| Compound | Space group | measured | Functional | Remark | Result |
|---|---|---|---|---|---|
| orthorhombic CeIrLi | #62 | - | r²SCAN | - | largest atomic magnetic moment 0.37 μ_B; μ0M 0.09 T; magnitude of the spin polarization at the Fermi level 36 %; energy advantage of parallel spin alignment over the best alternative arrangement 1 meV per magnetic atom |
| rhombohedral CoNiO2 | #166 | - | HSE | - | largest atomic magnetic moment 2.60 μ_B; μ0M 0.31 T; energy advantage of parallel spin alignment over the best alternative arrangement -83 meV per magnetic atom |
| tetragonal Cl6Cs2MnSn | #123 | - | r2SCAN+rVV10 | - | largest atomic magnetic moment 4.36 μ_B; μ0M 0.00 T; energy advantage of parallel spin alignment over the best alternative arrangement -33 meV per magnetic atom |
| ZrMnSb | F-43m | - | GGA-PBE | - | largest atomic magnetic moment 2.18 μ_B; μ0M 0.38 T; magnitude of the spin polarization at the Fermi level 100 %; energy advantage of parallel spin alignment over the best alternative arrangement 93 meV per magnetic atom |
| tetragonal FeMnO4V | #91 | - | r2SCAN+U | - | largest atomic magnetic moment 4.11 μ_B; μ0M 0.30 T |
| orthorhombic BeCuTi | #74 | - | r²SCAN | - | largest atomic magnetic moment 0.98 μ_B; μ0M 0.45 T; magnitude of the spin polarization at the Fermi level 11 %; energy advantage of parallel spin alignment over the best alternative arrangement 60 meV per magnetic atom |
| orthorhombic Mn3Na2S4 | #72 | - | r2SCAN+rVV10 | - | largest atomic magnetic moment 3.98 μ_B; μ0M 0.00 T; energy advantage of parallel spin alignment over the best alternative arrangement -315 meV per magnetic atom |
| Ti4Fe2As3 | Amm2 | - | GGA-PBE | - | largest atomic magnetic moment 1.64 μ_B; μ0M 0.00 T; magnitude of the spin polarization at the Fermi level 0.0 %; energy advantage of parallel spin alignment over the best alternative arrangement -36 meV per magnetic atom |
| monoclinic F10Fe3Ni2 | #12 | - | r2SCAN+U | - | largest atomic magnetic moment 3.51 μ_B; μ0M 0.54 T; energy advantage of parallel spin alignment over the best alternative arrangement -22 meV per magnetic atom |
| orthorhombic As3Co2Mn3Rh | #38 | - | r²SCAN | - | largest atomic magnetic moment 3.80 μ_B; μ0M 0.91 T; magnitude of the spin polarization at the Fermi level 22 % |
| monoclinic lithium chromate(V) | #13 | - | r2SCAN+U | - | largest atomic magnetic moment 0.96 μ_B; μ0M 0.18 T; energy advantage of parallel spin alignment over the best alternative arrangement 2 meV per magnetic atom |
| CuAu-I-type MnNi | - | - | GGA-PBE | - | largest atomic magnetic moment 3.08 μ_B; μ0M 0.00 T; magnitude of the spin polarization at the Fermi level 0.0 %; energy advantage of parallel spin alignment over the best alternative arrangement -281 meV per magnetic atom |
| orthorhombic Eu2PtRh | #38 | - | r²SCAN | the magnetic order is undecided | largest atomic magnetic moment 6.65 μ_B; μ0M 1.64 T; magnitude of the spin polarization at the Fermi level 76 %; energy advantage of parallel spin alignment over the best alternative arrangement 4 meV per magnetic atom |
| orthorhombic CaO5V2 | #59 | - | r2SCAN+U | - | largest atomic magnetic moment 0.71 μ_B; μ0M 0.00 T; energy advantage of parallel spin alignment over the best alternative arrangement -15 meV per magnetic atom |
| CrVO4 | Cc | CrVO4 (Cmcm): ordered moment 2.1 μB (powder, for Cr, 4.2 K, low-resolution neutron diffraction) | GGA-PBE | - | largest atomic magnetic moment 2.04 μ_B; μ0M 0.00 T; energy advantage of parallel spin alignment over the best alternative arrangement -6 meV per magnetic atom |
| rhombohedral AlMn3O8Tl | #166 | - | r2SCAN+rVV10 | the magnetic order is undecided | largest atomic magnetic moment 2.54 μ_B; μ0M 0.57 T; energy advantage of parallel spin alignment over the best alternative arrangement -1 meV per magnetic atom |
| tetragonal CuF4Rb | #127 | - | r²SCAN | - | largest atomic magnetic moment 1.10 μ_B; μ0M 0.00 T; energy advantage of parallel spin alignment over the best alternative arrangement -219 meV per magnetic atom |
| monoclinic Cr2LiO4 | #12 | - | r²SCAN | the magnetic order is undecided | largest atomic magnetic moment 2.20 μ_B; μ0M 0.84 T; magnitude of the spin polarization at the Fermi level 100 %; energy advantage of parallel spin alignment over the best alternative arrangement 3.4 meV per magnetic atom |
| rhombohedral AlNiO2 | #166 | - | r2SCAN+U | the magnetic order is undecided | largest atomic magnetic moment 1.04 μ_B; μ0M 0.30 T; magnitude of the spin polarization at the Fermi level 100 %; energy advantage of parallel spin alignment over the best alternative arrangement -1 meV per magnetic atom |
| orthorhombic dimolybdenum trioxide | #70 | - | r2SCAN+U | - | largest atomic magnetic moment 1.73 μ_B; μ0M 0.00 T |
| orthorhombic CuF6K2Mn | #65 | - | r2SCAN+U | - | largest atomic magnetic moment 4.12 μ_B; μ0M 0.00 T; energy advantage of parallel spin alignment over the best alternative arrangement -3 meV per magnetic atom |
| LaFe2Ge2 | I4/mmm | - | r2SCAN+rVV10 | - | largest atomic magnetic moment 2.84 μ_B; μ0M 0.70 T; magnitude of the spin polarization at the Fermi level 39 %; energy advantage of parallel spin alignment over the best alternative arrangement 15 meV per magnetic atom |
| orthorhombic AgRbSe3U | #63 | - | r2SCAN+rVV10 | - | largest atomic magnetic moment 2.00 μ_B; μ0M 0.00 T; energy advantage of parallel spin alignment over the best alternative arrangement -5 meV per magnetic atom |
| CeAgSi2 | Cmcm | - | GGA-PBE | - | largest atomic magnetic moment 0.43 μ_B; μ0M 0.07 T; magnitude of the spin polarization at the Fermi level 41 %; energy advantage of parallel spin alignment over the best alternative arrangement 0.0 meV per magnetic atom |